Calculated properties

With r2SCAN, we obtain for CaIrMg3 [P2_1/m, No. 11] an unscreened intraband plasma energy of 4.08 eV, a lowest principal unscreened plasma frequency of 3.48 eV, a lowest plasmon energy of 9.01 eV, a localised surface plasmon Q factor (−ε_1/ε_2) for 633 nm light of 0.79, an α_s (opaque sample) of 32 % and a visible light transmittance of a 10 nm film of 35 %.
Calculations on BaGeN2 [Cmce, No. 64] (calculated at 600 K) with r2SCAN yield a force from third-order IFCs as % of that from second-order IFCs at classical thermal displacements of 22, a Γ_4ph as a percentage of Γ_total for heat-carrying phonons of 18 and a percentage of κ_lat carried by phonon coherences of 20.
Calculations on AgAlTe2 [I-42d] with r2SCANh yield a computed minimum direct energy gap of 2.25 eV, a computed band gap in the presence of spin-orbit coupling of 2.07 eV, a density ρ of 5.29 g/cm^3 and a formation energy with respect to competing phases of -55 meV/atom. When it is measured, the band gap is 2.35 eV (chalcopyrite) and the band gap is 2.35 eV.
With r2SCAN, we obtain for Al3Hf2Ir3Mg3Ti [Imm2, No. 44] a lowest optical-branch frequency at the BZ center (negative for an imaginary mode) of 84.16 1/cm, a mean electronic dielectric constant ε_∞ of 17.28 and a long-wavelength index of refraction (isotropic average) of 4.157.
Calculations on platinum disulfide [P2_1/c, No. 14] with r2SCAN+rVV10 yield a minimum S–S interatomic distance of 2.13 Å and a d_NN(Pt–S) of 2.31 Å.
Calculations on GaLuO3 [P6_3/mmc, No. 194] with r2SCAN yield an electron Fröhlich parameter α_e of 1.79, an electron polaron binding energy E_p of 111 meV, a conduction-band polaron mass of 0.48 m_0, a Frohlich coupling strength for holes of 3.43, an E_bind of the hole polaron of 220 meV and a hole effective mass including the polaron correction of 2.8 m_0.
Calculations on Sr4MgZn3 [P4/mmm] with HSE06 yield a computed band-gap energy of 0.0 eV.
Calculations on Mo24Se31 [P-1, No. 2] with r2SCAN yield a shear modulus of elasticity of 19 GPa and a Young's modulus E of 48 GPa.
Calculations on beta-Al2Te3 [P21/c] with r2SCAN+rVV10 yield an avg. Bader charge (Al) of 1.98 e and an avg. Bader charge (Te) of -1.32 e.
With SevenNet-l3i5 (machine-learned potential), we obtain for AgB2Ba2O6 [C2/m, No. 12] a bulk modulus K of 60 GPa.
With HSE06, we obtain for La substituting for Sr in Sr2ZrMnO6 [Fm-3m] (1 in 8) (remark: not the ground state) a computed widest gap in the density of states around E_F of 2.769 eV, a computed HOMO-LUMO energy gap ΔE_HL of 0.000 eV, a net magnetic moment of the simulation cell (spin only) of 13 μ_B and a largest single-site spin moment (m_max) of 3.147 μ_B.
With r2SCAN, we obtain for B6Ni21Ta2 [Fm-3m, No. 225] a L* of 80, a colour parameter a* of -1, a CIELAB b* (+ yellow, − blue) of 5 and a CIELAB chroma C* of 5.